Hf₂PtSe₃STe₂ [Cm, monoclinic] ((001) in-plane biaxial strain of +2%) was studied in M05, where its calculated lowest direct band-gap energy E_dir equals 1.938 eV.

InAlP₂ [P4̄m2, tetragonal] ((110) in-plane biaxial strain of +1.5%) was studied in DD-RSH-CAM, where its calculated lowest direct band-gap energy E_dir equals 2.275 eV. Measurements on In0.5Al0.5P (zincblende random alloy, F-43m) find a smallest direct gap of 2.6 eV (film, low-temperature optical absorption).